First-principles data

At the DFT-r2SCAN level, a neutral Ba vacancy in Ba4BiInO8 in Cmmm (site 4j at 0 0.15 0.5, Ba-rich) shows a net magnetic moment change Δμ of 0.0 μB.
In experiments on Ge (diamond, Fd-3m), the thermal conductivity is 0.6 W/(cm K). At the DFT-r2SCAN level, type-II clathrate Ge (300 K) shows a lattice heat conductivity of 25 W/mK, a κ_lat without phonon-isotope scattering of 28 W/mK, a lattice thermal conductivity including grain-boundary scattering (100 nm grains) of 4.6 W/mK, a phonon thermal diffusivity D_ph of 17 mm²/s, a C_V per unit volume of 1.47 MJ/(m³ K) and an anharmonic linewidth/frequency (heat-capacity-weighted, %) of 0.35.
At the r2SCAN+U shifted to the HSE06 gap level, AlMnCoO4 in P4122 shows a threshold energy for direct absorption of 1 per micrometer of 3.39 eV, a computed absorption onset relative to the band gap of 0.20 eV, a threshold energy for direct absorption of 10 per micrometer of 3.53 eV, a 589 nm absorption coefficient due to k-conserving transitions of 0.00 per μm and a η_max of an ideal 0.5 μm thick solar cell (direct transitions only) of 1.8 %.
At the r2SCAN+rVV10 level, Ba4NS in C2/m (remark: elastically unstable) shows a C46 of -2.4 GPa.
At the DFT-r2SCAN level, V2Ti3Si3 in P63/mcm shows an electronic DOS at the Fermi energy of 0.44 per eV per atom.
At the DFT-r2SCAN level, La2Ni4PdSb3 in P-4m2 shows a bare intraband plasma frequency ħω_p of 3.05 eV, a lowest bare plasma energy over all polarisations of 1.80 eV, a position of the lowest plasmon resonance of 13.72 eV, a solar absorptance of an opaque sample of 48 %, a visible light transmission (VLT) through a 10 nm film of 32 % and a width of the hyperbolic region of 0.00 eV.
According to DFT-PBEsol, NaHS in R3m has a V/N of 16.6 Å³ per atom.
According to DFT-HSE06, a pair made of S at the N position and O at the N position in c-BN (remark: shallow levels aren't counted) has a most positive stable net charge of 2 e and a lowest stable q of 0 e.
According to DFT-r2SCAN, the ZnPr2BaO5 (101) surface in I4/mcm (terminated by half a plane of O, with Pr beneath) has a surface energy γ of 1.19 J/m2.
At the DFT-HSE06 level, YbFe(PO4)2 in C2/m shows a magnitude of the largest Fe magnetic moment within atomic spheres of 4.04 μB and a magnitude of the largest Yb magnetic moment within atomic spheres of 0.98 μB.
At the DFT-r2SCAN level, AlNb in Cmcm shows a theoretical density of 5.907 g/cc, an average distance from each atom to its closest neighbor of 2.580 Å, a cell parameter a of 3.441 Å, a unit-cell edge length b of 10.12 Å, a lattice parameter c of 3.870 Å and a ⟨d_NN⟩ (Al site, 2-fold coordination) of 2.483 Å.
According to DFT-r2SCAN, the (102) surface of Ga3AlP4 in I-42m (ending in Ga3AlP4 over Ga3AlP4, from the bulk band edges) has a surface ionisation energy of 5.64 eV.
According to r2SCAN+U+rVV10, C2H9FeNO7P2 in P-1 has an energy above the convex hull of 90 meV/atom and a theoretical density of 2.34 g/cc.
According to DFT-r2SCAN, Ca10As6O27C in P1 has an energy above the convex hull of 0.0 meV/atom, a cohesive energy (E_coh) of 5.29 eV per atom and a theoretical density of 3.69 g/cc.
According to rVV10, a two-dimensional crystal of Sb6S2Se2Te5 in C2/m (2-layer) has an energy of cleavage of 0.40 J/m2.
At the DFT-r2SCAN level, a self-trapped hole (STH) in UBa2Na2O2S4 in P-1 shows an energy gain of the trapped state over the delocalized state of 0.33 eV, an energy level above the valence band maximum of 0.96 eV and a lattice deformation energy of 0.63 eV.
At the DFT-r2SCAN level, SrHfSi2O7 in C2 (remark: signs depend on the cell's orientation) shows a Pockels coefficient r12 of -0.61 pm/V and a Pockels coefficient r61 of -0.09 pm/V.
At the MACE-MPA-0 (machine-learned potential) level, SnCd4Se5 in I4/mmm shows a G_H of 23.72 GPa, an E_VRH of 61.97 GPa, a C11 of 83.99 GPa, a C12 of 41.01 GPa, a C13 of 35.34 GPa and a C33 of 88.07 GPa.
At the r2SCAN+rVV10 and r2SCAN level, AuLa3SiSe7 in P63 shows a largest thickness-shear coupling k² of 2.7 %, a maximum clamped-film piezoelectric constant e_31,f of 0.53 C/m² and a (e_31,f²/ε)_max of 2.1 GPa.
At the DFT-PBEsol level, Ru5Al4 in I4/mmm shows a V/N of 14.2 Å³ per atom.
Measurements on unstrained MgTe (P63mc) find a volume of 32.42 Å³/atom (diffraction). According to PBEsol+D3(BJ), wurtzite MgTe in P63mc (biaxially strained by -1.5% in the (0001) plane) has a V/N of 31.7 Å³ per atom.
According to DFT-r2SCAN, Sc3Y2S4 in P-3m1 has an ω_p of 2.91 eV, an rms electron group velocity at E_F of 3.20 ×10⁵ m/s, a ρλ of 20.2 ×10⁻¹⁶ Ω m², a ħω_p,min of 2.62 eV, a maximum plasma frequency of 3.42 eV and a product of resistivity and electron mean free path along the most favourable axis of 15.3 ×10⁻¹⁶ Ω m².
At the PBEsol+DMFT at 600 K with J = 0.7 eV and a fixed double counting level, Pd2FeSe2 in Ibam (j: 0.7, double counting: fixed, bands: pbesol, kelvin: 600) shows a proportion of states on the magnetic ions at the poorer edge of the DMFT band gap, defined as 0 if the gap is absent or set by a broad band of 0.00 %.
At the DFT-HSE06 level, Mo2Sr5N7 in P-1 shows a computed VBM–CBM gap of 2.09 eV.